intermetallic Ca2RhAl3 (space group R-3m, No. 166) / DFT-PBEsol / elastic constant C33: 157.7 GPa / elastic constant C44: 54.51 GPa / direction-averaged ωp: 4.462 eV / intraband plasma energy for polarisation parallel to the basal plane: 4.402 eV / ωp ∥ c: 4.579 eV / direction-averaged ρλ: 14.76 10⁻¹⁶ Ω m²
TiGeO4 (space group I-4, No. 82), on the lattice of SiGeO4 / DFT-PBEsol / elastic constant C33: 28.24 GPa / elastic constant C44: 2.17 GPa / Poisson's ratio (Voigt–Reuss–Hill average): 0.398 / aggregate compressional wave velocity VP: 2.982 km/s / S-wave velocity of the polycrystalline material: 1.227 km/s / elastic Debye temperature θD: 166.2 K
NaSi3BO8 (space group P-1) / vdW-DF2 / elastic constant C33: 120 GPa / elastic constant C44: 58.3 GPa / elastic constant C66: 38.1 GPa
cubic cesium lead trichloride / vdW-DF3-opt2 / elastic constant C33: 60.2 GPa / elastic constant C44: 5.0 GPa / elastic constant C66: 5.0 GPa [experiment: C44 5.04 GPa (by ultrasound)]
BaMn2P2 (space group I4/mmm) / RPBE / elastic constant C33: 81.7 GPa / elastic constant C44: 26.6 GPa / elastic constant C66: 40.1 GPa
half-Heusler ZrCoSb (space group F-43m) / DFT-PBE / elastic constant C33: 267 GPa / elastic constant C44: 67.5 GPa / elastic constant C66: 67.5 GPa
Nb10Si7 (niobium silicide) (space group P-31m, No. 162) / DFT (r2SCAN) / elastic constant C33: 366.1 GPa / elastic constant C44: 97.67 GPa / Poisson's ratio (Voigt–Reuss–Hill average): 0.255 / aggregate compressional wave velocity VP: 7.151 km/s / S-wave velocity of the polycrystalline material: 4.099 km/s / elastic Debye temperature θD: 538.2 K
copper indium telluride (space group R3m, No. 160) / DFT-PBEsol / elastic constant C33: 88.93 GPa / elastic constant C44: 14.44 GPa / Poisson's ratio (Voigt–Reuss–Hill average): 0.340 / aggregate compressional wave velocity VP: 3.449 km/s / S-wave velocity of the polycrystalline material: 1.698 km/s / elastic Debye temperature θD: 183.8 K [experiment: CuInTe2 (I-42d): longitudinal speed of sound 3.52 km/s (at room temperature, by ultrasonic pulse-echo, on a polycrystal), transverse speed of sound 1.853 km/s (polycrystal, 295 K, ultrasonic pulse-echo); CuInTe2 (chalcopyrite, I-42d): Debye temperature 191 K (calorimetric, 0 K value, low-temperature specific heat); CuInTe2 (I-42d): Poisson's ratio 0.313]
ZrHf2N (zirconium hafnium nitride) (space group P4/nmm, No. 129) / hybrid DFT (HSE06) / elastic constant C33: 204.9 GPa / elastic constant C44: 111.2 GPa / Poisson's ratio (Voigt–Reuss–Hill average): 0.237 / aggregate compressional wave velocity VP: 5.061 km/s / S-wave velocity of the polycrystalline material: 2.970 km/s / elastic Debye temperature θD: 377.8 K
TbPO4 (space group I41/amd) / MS2 / elastic constant C33: 372 GPa / elastic constant C44: 70.1 GPa / elastic constant C66: 16.5 GPa
In2Al2NSb3 (space group P-4m2) / hybrid DFT (HSE06) / elastic constant C33: 86.35 GPa / elastic constant C44: 35.28 GPa / Poisson's ratio (Voigt–Reuss–Hill average): 0.292 / HV (empirical estimate): 4.590 GPa / aggregate compressional wave velocity VP: 4.456 km/s / S-wave velocity of the polycrystalline material: 2.413 km/s
cubic Y2O3 (space group Ia-3) / r²SCAN0 / elastic constant C33: 233 GPa / elastic constant C44: 79.2 GPa / elastic constant C66: 79.2 GPa [experiment: C44 67 GPa (cubic, single crystal, 298 K)]